wurtzite MgSe (P6_3mc, No. 186), 1.5 GPa by GW (G₀W₀@PBE) → calculated Eg (direct) 4.215 eV [experimental value: MgSe (zinc blende, F-43m) at ambient pressure: band gap 4.05 eV (300 K)]
ordered In0.5Al0.5N (P3m1, No. 156) by GW (G₀W₀@PBEsol) → calculated Eg (direct) 1.859 eV [experimental value: In0.5Al0.5N (alloy, wurtzite, P63mc): optical gap 2.56 eV (film, sputtered on sapphire, degenerate n-type 10^20-10^21 cm-3, Burstein-Moss shifted)]
BaSrHf2O6 (Amm2) by PW91 → calculated Eg (direct) 3.082 eV
CdCN2 (R-3m, No. 166), 20 GPa by HSE06@PBE → calculated Eg (direct) 4.121 eV
rutile-type SiO2 by LDA (VWN) → calculated Eg (direct) 5.482 eV [experimental value: optical gap 8.75 eV (single crystal, 290 K, optical absorption threshold)]
ZnO (F-43m), -0.75% biaxial strain in the (001) plane by RPBE → calculated Eg (direct) 0.657 eV [experimental value: unstrained ZnO (zinc blende, F-43m): band gap 3.27 eV]
chalcopyrite-type NaPN2 by PBEsol → calculated Eg (direct) 4.772 eV
BC8 Si, (001) surface plane, 6.7 Å film with H-terminated surfaces by r2SCAN → calculated Eg (direct) 1.427 eV [experimental value: bulk Si (BC8, Ia-3): band gap 0.03 eV (direct)]